Compound & Symmetry & System & Functional & Remark & Result & experiment \\
\hline
Ba3Sb2P & P-62m & - & r2SCAN+SOC & The undoped crystal's own electrons and holes change the coefficient by 10 μV/K or more up to 10¹⁹ per cm³ at 600 K and up to 10²⁰ at 900 K, and the second set's often at heavier doping and lower temperature too. Those values, of which some even have their sign reversed, hang on the gap, and on giving electrons and holes the same relaxation time. r2SCAN usually makes a gap too narrow. HSE06 gives these bands a gap of 0.62 eV & Seebeck coefficient Sa of the undoped material at room temperature 334 μV/K; Seebeck coefficient Sa of the undoped material at 600 K 248 μV/K; Seebeck coefficient Sa of the undoped material at 900 K 185 μV/K; c-axis Seebeck coefficient αc (undoped, T = 300 K) -593 μV/K; c-axis Seebeck coefficient αc (undoped, T = 600 K) -402 μV/K; c-axis Seebeck coefficient αc (undoped, T = 900 K) -335 μV/K & - \\
NiScF5 & C2/c & at 300 K & r2SCAN+U & - & cubic-to-harmonic force ratio in percent at classical thermal displacements 19; percentage of the inverse lifetime of heat-carrying phonons due to four-phonon collisions 17; off-diagonal contribution to lattice thermal conductivity in percent 22 & - \\
SnZn₃Se₂Te₂ & Amm2, no. 38 & - & LDA & without LO-TO splitting & highest optical phonon frequency at Γ 230 cm-1 & - \\
FeCo5Rh2 & Amm2 & - & r2SCAN & - & ρ 9.75 g/cm^3; energy above the convex hull of competing phases 81 meV atom⁻¹; cohesive energy Ec 4.89 eV atom⁻¹; electronic density of states at the Fermi level N(EF) 0.81 per eV per atom & - \\
Mn₅C₂ & C2/c, no. 15 & - & r2SCAN & - & vibrational free energy F_vib at T = 50 K 54 meV atom⁻¹; vibrational free energy F_vib at T = 100 K 52 meV atom⁻¹; vibrational free energy F_vib at T = 200 K 42 meV atom⁻¹; vibrational free energy F_vib at T = 298 K 23 meV atom⁻¹; vibrational free energy F_vib at T = 600 K -73 meV atom⁻¹; vibrational free energy F_vib at T = 1000 K -257 meV atom⁻¹ & - \\
Cr₂PdTe₆ & P3̄1m, no. 162 & sheet, 1-layer & PBEsol+DMFT & - & calculated E_gap 0.00 eV & - \\
bcc Mo(110) on top of monoclinic ZrS₃(001) & - & - & r2SCAN+rVV10 with HSE06 band edges & this method failed a lab check: a barrier's change between two metals on one substrate & n-type SBH 0.06 eV; p-type SBH 1.91 eV & - \\
α-quartz GeO₂ & - & migration of the Na interstitial, singly positive & r2SCAN & 1 of the search's elastic bands or relaxations gave no result, which could hide a lower path; this method missed its lab check & migration energy Em parallel to [0 0 1] 0.09 eV & - \\
hydroxylborite (Mg₃(BO₃)(OH)₃) & - & - & r2SCAN & - & bulk/shear modulus ratio 1.73; longitudinal sound velocity 8.60 km s⁻¹; transverse speed of sound 4.92 km s⁻¹; mean sound speed 5.46 km s⁻¹; TD 796 K; minimal lattice thermal conductivity (k_min) 2.5 W/mK & - \\
YAgO₂ & R3̄m, no. 166 & - & r2SCAN & - & volume per atom 16.5 Å3/atom & - \\
In₄C & Pmma, no. 51 & - & r2SCAN & - & ρ 6.68 g/cm^3; cohesive energy Ec 3.42 eV atom⁻¹; electronic density of states at the Fermi level N(EF) 0.35 per eV per atom & - \\
non-crystalline Ta–Ga–Ba–O (21.6 at.% Ta, 6.1 at.% Ga, 4.5 at.% Ba and 67.7 at.% O) & - & - & r2SCAN+rVV10 & a learned potential made the glass & electronic contribution to the dielectric constant 3.97; ε_static 17.2 & - \\
K₃Cu₂F₇ & I4/mmm, no. 139 & - & HSE06 & - & density of electronic states g(E) within roughly 0.4 eV on either side of the Fermi level 0.000 states/eV per atom; maximum site-projected spin moment 0.867 μ_B & - \\
Pd7Zn & Fm-3m & - & PET-OMAD-S (machine-learned potential) & - & heat of formation -0.17 eV atom⁻¹ & - \\
Bi3O4Cl & C2/c & - & r2SCAN & - & calculated min. direct gap 3.08 eV; calculated Eg^SOC 2.75 eV & band gap 3.16 eV (powder, optical absorption edge) \\
Cu2Ga2Se3S & C2 & - & r2SCAN+SOC & The undoped crystal's own electrons and holes change the coefficient by 10 μV/K or more up to 10¹⁸ per cm³ at 900 K, and the second set's often at heavier doping and lower temperature too. Those values hang on the gap, and on giving electrons and holes the same relaxation time. r2SCAN usually makes a gap too narrow. HSE06 gives these bands a gap of 1.51 eV & σ/τ (undoped, best-conducting axis, 600 K) 0.0036 ×10¹⁸ per Ω m s; σ/τ (undoped, best-conducting axis, 900 K) 0.073 ×10¹⁸ per Ω m s; second-largest principal value of intrinsic σ/τ at 600 K 0.0033 ×10¹⁸ per Ω m s; second-largest principal value of intrinsic σ/τ at 900 K 0.070 ×10¹⁸ per Ω m s; relaxation-time-normalized conductivity at 600 K (undoped, third-highest principal value) 0.0031 ×10¹⁸ per Ω m s; relaxation-time-normalized conductivity at 900 K (undoped, third-highest principal value) 0.066 ×10¹⁸ per Ω m s & - \\
NH₄CaBr₃ & Pnma, no. 62 & - & r2SCAN+rVV10 & - & mh* (∥ a) 0.94 m₀; hole effective mass along the b axis 1.8 m₀; effective hole mass along the crystallographic c axis 4.4 m₀ & - \\
BaZnCuSi & R3m, no. 160 & - & PBEsol & - & lowest optical phonon frequency at Γ (imaginary shown as negative) 83.79 cm-1; basal-plane resistivity due to electron-phonon scattering at room temperature 40.51 μΩ cm; phonon resistivity ρph parallel to c at room temperature 119.9 μΩ cm; λ 0.934; electron mean free path at room temperature 3.664 nm & - \\
AgAu₃InGa & P2₁/m, no. 11 & - & r2SCAN & - & mean Bader basin volume V_Bader of Ag 17.3 Å3; mean Bader basin volume V_Bader of Au 20.6 Å3; mean Bader basin volume V_Bader of In 16.9 Å3; mean Bader basin volume V_Bader of Ga 13.3 Å3 & - \\
Th₅Sc₃ & Cmmm, no. 65 & - & r2SCAN & - & K0 53 GPa & - \\
Ti₆TaRu₅ & Immm, no. 71 & - & r2SCAN & - & heat of formation -0.63 eV atom⁻¹ & - \\
Ag₂AlBSe₄ & I4̄, no. 82 & - & r2SCAN & signs depend on the cell's orientation & r41^el -1.27 pm/V; r63^el -1.19 pm/V; r51^el 0.56 pm/V; r13^el 0.52 pm/V & - \\
GeRuSi & Pnma, no. 62 & - & BEEF-vdW & - & heat of formation -0.22 eV atom⁻¹ & - \\
ScRhIr₂B₂ & Cmmm, no. 65 & - & r2SCAN & - & EFG Vzz (Sc) -0.39 ×10²¹ V/m²; asymmetry parameter of the electric field gradient at Sc 0.70; Sc quadrupolar coupling magnitude 2.10 MHz; highest-frequency Sc NQR line 0.426 MHz; EFG Vzz (Rh) 1.59 ×10²¹ V/m² & - \\
Li₂SrBi₂ & P4/nmm, no. 129 & - & r2SCAN & - & volume per atom 27.1 Å3/atom & - \\
CsKAuBi & Ama2 & - & r2SCAN & doubtful & mean clamped-ion dielectric constant 7.467; zero-frequency electronic refractive index (directional average) 2.732 & - \\
Ba₁₆Cu₇ThHfTe₇O₄₈ & Amm2, no. 38 & - & r2SCAN+U & the magnetic order is undecided & max. atomic moment 0.72 μ_B; magnetization 0.01 T; magnetic energy difference ΔE = E_other − EFM (lowest-energy other order) -10 meV per magnetic atom & - \\
Ag2AuPSe4 & I-4 & - & r2SCAN+rVV10 & - & energy above hull (E_hull) 106 meV atom⁻¹; cohesive energy Ec 3.10 eV atom⁻¹; ρ 6.44 g/cm^3; formation energy per atom including spin-orbit coupling -0.032 eV atom⁻¹ & - \\
SrAgZnGa₂ & I4̄m2, no. 119 & - & r2SCAN & - & imaginary part of the dielectric constant due to interband transitions at 0.5 eV 55; imaginary part of the dielectric constant due to interband transitions at 0.75 eV 24; imaginary part of the dielectric constant due to interband transitions at 1 eV 15; imaginary part of the dielectric constant due to interband transitions at 1.25 eV 15; imaginary part of the dielectric constant due to interband transitions at 1.5 eV 15; imaginary part of the dielectric constant due to interband transitions at 2 eV 16 & - \\
As₂O₅ & P2₁2₁2₁, no. 19 & - & revTPSS & - & calculated E_gap 2.00 eV & - \\
beta-CuCNS & R3m, no. 160 & +1.6% [112̄0] uniaxial strain, lateral dimensions fixed & HSE06+BSE & - & EB of the lowest-lying direct exciton 0.425 eV; E_opt (first bright exciton) 3.227 eV; n at 589 nm including e–h interaction 2.315 & - \\
GaAlAsP & R3m, no. 160 & - & r2SCAN & - & bulk/shear modulus ratio 1.61; longitudinal sound velocity 6.15 km s⁻¹; transverse speed of sound 3.58 km s⁻¹; mean sound speed 3.98 km s⁻¹; TD 425 K; minimal lattice thermal conductivity (k_min) 0.96 W/mK & - \\